First-principles data

HSE06@PBE gives the strontium cadmium arsenide SrCd2As2 in P-3m1 a theoretical smallest direct gap of 0.914 eV.
HSE06@PBE gives Pb3SeTe2 in P-3m1 (at 1 GPa) a theoretical smallest direct gap of 0.953 eV.
PBEsol+D3 gives the gallium indium phosphide GaInP2 in P3m1 a theoretical smallest direct gap of 0.661 eV. Experiment gives Ga0.5In0.5P (alloy, F-43m) a band gap of 1.92 eV (298 K, totally disordered alloy, near 1:1 Ga:In).
PBE0 gives BN in F-43m a theoretical smallest direct gap of 11.32 eV. Experiment gives BN (hexagonal (layered), P63/mmc) a smallest direct gap of 6.42 eV (film, 300 K, photocurrent excitation spectroscopy).